Simulation summary

Within HSE06, Ga2ScAl3N4P2 (space group Cm) (-1% biaxial strain in the (001) plane) is found to have a lattice parameter a of 17.51 angstrom, a lattice constant b of 3.425 angstrom, a length of lattice vector c of 5.656 angstrom, a ρ_calc of 3.752 g cm⁻³, a mean nearest-neighbor separation of 1.995 angstrom and a minimum first-shell distance around Sc of 2.057 angstrom.
Within r2SCAN, NaCe4N5 (space group C2/m) is found to have a formation energy from the elements of -1.47 eV atom⁻¹.
LiCu2P2 (space group I4/mmm) was studied in r2SCAN, where its volume per atom equals 14.1 Å³ per atom. In experiments on it, the volume is 14.43 Å³/atom (diffraction).
Within DD-RSH-CAM, the N vacancy (V_N) in dilithium cyanamide (Li2CN2) (space group I4/mmm) is found to have a (+/0) level relative to the valence band maximum of 5.32 eV, a (+/0) level's depth below the conduction band minimum of 1.58 eV, a (0/−) level relative to the valence band maximum of 6.25 eV and a (0/−) level's depth below the conduction band minimum of 0.65 eV.
Within r2SCAN+rVV10, lanthanum monoantimonide (LaSb) (space group P4/mmm) is found to have a bare intraband plasma frequency ħω_p of 3.58 eV, a minimum unscreened plasma energy over polarizations of 2.33 eV, a lowest plasmon energy of 9.94 eV, a solar absorptivity of the opaque material of 49 %, a light transmittance τv of a 10 nm layer of 26 % and a hyperbolic spectral bandwidth Δ(ħω) of 0.27 eV.
AlGeSe (space group R-3m) was studied in HSE06+SOC, where its intrinsic electrical conductivity in the a direction divided by the relaxation time at 600 K equals 5.7e-05 ×10¹⁸ per Ω m s, its intrinsic electrical conductivity in the a direction divided by the relaxation time at 900 K equals 0.0057 ×10¹⁸ per Ω m s, its relaxation-time-normalized electrical conductivity of the undoped crystal parallel to the c axis at 600 K equals 1.2e-05 ×10¹⁸ per Ω m s and its relaxation-time-normalized electrical conductivity of the undoped crystal parallel to the c axis at 900 K equals 0.0013 ×10¹⁸ per Ω m s.
Within r2SCAN, the (110) CaNbO4 surface (space group P-1) (O-terminated, with O and CaNb beneath) is found to have a γ_surf of 0.64 J/m².
BaMg4In (space group Cmcm) was studied in r2SCAN, where its mean Bader basin volume V_Bader of Ba equals 31.3 Å3, its mean Bader basin volume V_Bader of Mg equals 22.0 Å3 and its mean Bader basin volume V_Bader of In equals 54.9 Å3.
Mn4VFeSn2N2 (space group I4/mmm) (on the lattice of Mn4VFeGe2N2) was studied in PBEsol (remark: doubtful), where its electronic DOS in a window of about ±0.2 eV centered on the Fermi energy equals 0.692 states/eV per atom, its degree of spin polarisation around EF equals -8.29 % and its largest local spin magnetic moment μ_spin equals 1.009 Bohr magnetons.
Within r2SCAN+rVV10, a SrF2(110) (Fm-3m)/ZnAl2Te4(001) (I-4) stack, fit 3 is found to have a work of separation (WoS) of 0.751 J/m², a smallest cross-interface atomic separation of 1.74 angstrom and an interface dipole barrier of -2.64 eV.
Within r2SCAN+rVV10, C15H18N2O2S (space group P-1) is found to have an occupation n_2p per C atom of 2.9, a mean energy of the filled carbon 2p states measured from the valence band edge of -4.84 eV, an occupation n_1s per H atom of 0.6, a mean energy of the filled hydrogen 1s states measured from the valence band edge of -5.28 eV, an occupation n_2p per O atom of 4.8 and a mean energy of the filled oxygen 2p states measured from the valence band edge of -3.36 eV.
Ti2VPd (space group P4/mmm) was studied in r2SCAN, where its shear modulus G equals 53 GPa and its Young's modulus E equals 142 GPa.
KHgPS4 (space group I-4) was studied in BEEF-vdW, where its me* equals 0.74 m0.
Within r2SCAN, PbNb2GaSb2 (space group P-4m2) is found to have a lowest Γ-point phonon frequency excluding acoustic modes (imaginary reported as negative) of 75.21 1/cm.
Within PBEsol, La3Y3InGa2Ge3 (space group C2) is found to have a polycrystalline longitudinal sound velocity of 4.381 km/s, an aggregate shear-wave velocity VS of 2.523 km/s and a Debye temperature ΘD from the average sound velocity of 284.2 K.
BiScRuO6 (space group P-31c) was studied in r2SCAN, where its principal EFG component Vzz at the O site equals 8.44 ×10²¹ V/m², its EFG asymmetry (O) equals 0.57, its size of the O NMR quadrupolar coupling CQ equals 5.22 MHz and its highest O NQR frequency equals 1.48 MHz.